Calculated properties

tetragonal disodium tetraborate in I4$_1$cd | r2SCAN, of the electrons alone, at long wavelengths | birefringence 0.054 | refractive index 1.553 [experiment: Na2B4O7 (amorphous): refractive index = 1.5216 (at 486 nm, fused borax glass)]
Ca2Ir2GaAl3 in Cm | r2SCAN meta-GGA | permittivity at 633 nm (ε1) -9.1 | permittivity at 633 nm (ε2) 11
tetragonal La$_2$MgGa$_7$ in P$\bar{4}$m2 | r2SCAN meta-GGA | phonon energy below which half of the resistivity at 77 K lies 9.7 meV
cubic V$_3$Ru in Fm$\bar{3}$m | r2SCAN meta-GGA | interband ε2 (0.5 eV) 74 | interband ε2 (0.75 eV) 70 | interband ε2 (1 eV) 67 | interband ε2 (1.25 eV) 47 | interband ε2 (1.5 eV) 38 | interband ε2 (2 eV) 34
Rb2MnF6 in P63mc, at 300 K | r2SCAN+U | median free path (heat carriers) 5.6 nm | median speed (heat carriers) 1.7 km/s | median lifetime (heat carriers) 3.1 ps
triclinic titanium sesquisulfate in P$\bar{1}$ | r2SCAN+U and HSE06 | highest polar longitudinal frequency 1288 cm-1
cubic Ba$_2$MnTeO$_6$ in Fm$\bar{3}$m | r2SCAN meta-GGA (remark: not the ground state) | volume 14 Å³/atom [experiment: volume = 13.91 Å³/atom (diffraction)]
hexagonal cadmium(II) selenide, Ag replacing Cd (Ag$_{\mathrm{Cd}}$) | HSE06 hybrid DFT (remark: further charges may be stable) | zero phonon line (electron capture at charge 0) 1.16 eV | relaxation energy (electron capture at charge 0) 0.15 eV | emission peak if radiative (electron capture at charge 0) 1.01 eV | emission width at 300 K (electron capture at charge 0) 0.21 eV
Ta3WCN2 in Imm2 | DFT (PBEsol) | calculated band gap 0.0 eV
trigonal Pd$_2$Ge in P31m, Pt replacing Ge (Pt$_{\mathrm{Ge}}$) (site 2 of 2), 1 of 9 replaced | DFT (PBEsol) (remark: doubtful: it relaxed to a cell whose proportions differ from the given one's by over 8%) | substitution energy 2.2 eV
tetragonal NiPd$_2$Zn$_3$ in P4/mmm | r2SCAN meta-GGA | mean Bader charge (Ni) -0.25 e | mean Bader charge (Pd) -0.46 e | mean Bader charge (Zn) 0.39 e
orthorhombic CsZnAmTe$_3$ in Cmcm | r2SCAN+rVV10 | states at Fermi level with spin-orbit coupling 0.51 per eV per atom